Calculated properties

With r²SCAN, we obtain for the (11-20) surface of Ti4BiN2S (P-6m2) (8.0 Å film) an electronic density of states near the Fermi level (within about 0.2 eV) of 0.595 states/eV per atom. With r²SCAN, we obtain for the (111) surface of HfIr3 (Pm-3m) a workfunction of 4.79 eV. With r2SCAN+D3(BJ), we obtain for NbVS5 (P21/m) a lattice parameter a of 8.737 Å, a b-axis lattice constant of 3.313 Å, a c-axis length of 9.769 Å, a density ρ of 3.920 g cm⁻³, a ⟨d_NN⟩ of 2.295 Å and a conventional unit cell angle β of 114.3 deg. Calculations on the 193Ir Mössbauer spectrum of orthorhombic MoCoIr2 (Amm2) with r²SCAN yield an average Mössbauer isomer shift (IS) referenced to iridium metal of 0.95 mm/s. With HSE06 with spin–orbit coupling, we obtain for electrons in Y2S3 (Pnma) a Seebeck coefficient at 300 K and a carrier concentration of 1e+18 cm⁻³ of -393 μV K⁻¹, a Seebeck coefficient at 300 K and a carrier concentration of 1e+19 cm⁻³ of -204 μV K⁻¹ and a Seebeck coefficient at 300 K and a carrier concentration of 1e+20 cm⁻³ of -64 μV K⁻¹. When Ga4SnS7 (Pc) is measured, the volume is 22.91 Å³/atom (293 K, diffraction). With r²SCAN, we obtain for monoclinic Ga4SnS7 (Pc) a volume per atom of 23.5 Å³ per atom. Calculations on trigonal BaCu2GeS4 (P3_121) with r²SCAN yield a C11 of 107 GPa, a C12 of 38.6 GPa, a C13 of 42.1 GPa, a C33 of 109 GPa, a C44 of 34.0 GPa and a C14 of 0.2 GPa. With r2SCAN+D3(BJ), we obtain for rhombohedral ScGa3Al3N7 (R3m) a ΔH_f of -1.04 eV/atom. Calculations on monoclinic La4RuTe3 (P2/c) with r2SCAN+rVV10 yield a NN La–Ru separation of 2.64 Å and a NN La–Te separation of 3.20 Å. Calculations on rhombohedral Bi4TeSe4S (R-3m) with r2SCAN+rVV10 yield a bulk elastic modulus of 33 GPa. Calculations on S on P's site next to a vacancy of Ga in zinc-blende GaP (F-43m) with HSE06 (remark: another spin is within 0.1 eV) yield a net spin magnetic moment m_s at defect charge 0 of 2 μB. Calculations on non-crystalline Ge19S59Te22 with r2SCAN with HSE06's shift (remark: a learned potential made the glass) yield an index of refraction at 1550 nm of 2.484. With r²SCAN, we obtain for orthorhombic LaYRhPt (Amm2) (remark: metallic, and in good metals electrons carry most of the heat) an electronic contribution to the thermal conductivity at 300 K (Wiedemann–Franz law) of 35 W/mK, a K/G of 3.51, a longitudinal wave velocity of 3.71 km s⁻¹, a shear sound velocity of 1.69 km s⁻¹, a mean sound velocity v_m of 1.90 km s⁻¹, a Debye temperature (Θ_D) of 199 K and a κ_min of 0.49 W/mK. In experiments on Eu2In (Pnma), the net moment is 4.8 μB/atom (a lower bound, at 5 K, by magnetisation in high fields, on a polycrystal). Calculations on orthorhombic Eu2In (Pnma) with r²SCAN yield a net magnetization of 0.00 Bohr magnetons per atom. Calculations on monoclinic Cu2NiSnO4 (P2/m) with PET-OMat-S (machine-learned potential) yield a lowest optical phonon frequency at Γ (imaginary shown as negative) of 20.99 cm-1. With r2SCAN+rVV10, we obtain for triclinic Gd3CBr5 (P-1) a conduction-band effective mass 13° off the bc-plane normal of 2.1 m₀, an effective electron mass along a direction 2° from [010] of 5.6 m₀ and an electron m* at 2° relative to the a–b plane normal of 45 m₀. With optB86b-vdW, we obtain for hexagonal Hf2TiMnAl3 (P6mm) a volume per atom of 16.6 Å³ per atom. With r²SCAN, we obtain for ScSbS (P4/nmm) (+3% uniaxial strain along [001]) a volume per atom of 22.3 Å³ per atom. Calculations on Ti2FeRu2Rh3B2 (Pbam) with r²SCAN yield a magnetic moment on the titanium atom of -0.07 μB, a magnetic moment on the iron atom of 3.39 μB and a magnetic moment on the ruthenium atom of 0.24 μB. Calculations on rhombohedral La2H4S (R-3m) (at 300 kelvin) with r²SCAN yield a median free path ℓ of the phonons that carry heat of 43 nm, a v_median of heat-carrying phonons of 2.7 km s⁻¹ and a median lifetime of heat-carrying phonons of 16 ps. With r²SCAN, we obtain for tetragonal Mn2Ir5AlB2 (P4/mbm) an energy gain ΔE of the spin-spiral (SS) state vs. the lowest collinear state of 0.0 meV per magnetic atom, a twist rate of the spin spiral of 0 ° per nm and an angular deviation δθ from collinearity for the nearest twisted spin pair in the magnetic spiral of 0.00 deg. With HSE06 with spin–orbit coupling, we obtain for mobile holes (h⁺) in chalcopyrite GaAlN2 a Seebeck coefficient at 300 K and a carrier concentration of 1e+18 cm⁻³ of 668 μV K⁻¹, a Seebeck coefficient at 300 K and a carrier concentration of 1e+19 cm⁻³ of 470 μV K⁻¹, a Seebeck coefficient at 300 K and a carrier concentration of 1e+20 cm⁻³ of 278 μV K⁻¹ and a Seebeck coefficient at 300 K and a carrier concentration of 1e+21 cm⁻³ of 112 μV K⁻¹. Calculations on amorphous Al31Hf28Ta24Y17 oxide with r²SCAN (remark: a learned potential made the glass) yield a total dielectric constant (electronic + ionic) of 16.381. With r2SCAN with HSE06 band edges, we obtain for a F_O center in orthorhombic magnesium diselenite (Pbcn) (8d: 0.19, 0.21, 0.16) an E_ZPL (electron capture, initial charge +1) of 2.25 eV and a classical electron capture barrier for charge state +1 of 0.11 eV. Calculations on MgTa4Se8 (P63/mmc) with r²SCAN yield an average Mg Bader charge of 1.69 e, an average Ta Bader charge of 1.53 e and an average Se Bader charge of -0.98 e. Calculations on the (10-12) facet of trigonal ZnPtSbO6 (P-31c) (terminated by 2 O, with 2 O and PtSb beneath) with r²SCAN yield an O surface-atom displacement along the outward normal, referenced to the slab center of 0.02 Å. Calculations on interstitial Br in RbAuBr4 (P21/c) with r2SCAN+rVV10 with HSE06 band edges yield a zero-phonon line for hole capture in charge state -1 of 1.76 eV, a Franck-Condon shift d_FC for capture of a hole by a center of charge -1 of 0.70 eV, an average phonon energy for hole capture in charge state -1 of 8 meV, a lower limit of the Huang-Rhys parameter for hole capture at q = -1 of 92.8, a classical barrier for nonradiative hole capture in charge state -1 of 0.41 eV and a PL peak position for radiative hole capture by the -1 charge state of 1.07 eV. With rev-vdW-DF2, we obtain for trigonal Pt5S8Se2 (P-3m1) (+3% axial strain along [1-100] at fixed cross-section) a ΔE vs. the undeformed cell of 9.481 meV per atom and a stress along the uniaxial loading direction (positive for tension) of 5.667 GPa. With HSE06, we obtain for triclinic NiOF3 (P-1) a calculated electronic band gap of 2.30 eV. Calculations on monoclinic Tl2CeP2S7 (P2_1/c) with r2SCAN+rVV10 yield a calculated min. direct gap of 0.93 eV and a calculated band gap including spin-orbit coupling of 0.88 eV. With r²SCAN, we obtain for monoclinic CaGe2F6 (C2/c) a frequency ω of the strongest infrared-active mode of 455 cm-1, an absolute infrared intensity of the most intense band of 607 km/mol, a combined IR intensity of all vibrational modes of 2536 km/mol and a frequency of the highest polar LO mode of 607 cm-1. Calculations on orthorhombic Sc9Ni5Ge8 (Immm) with r²SCAN yield a mean Sc Bader volume of 12.0 Å^3, a mean Ni Bader volume of 15.8 Å^3 and a mean Ge Bader volume of 23.0 Å^3.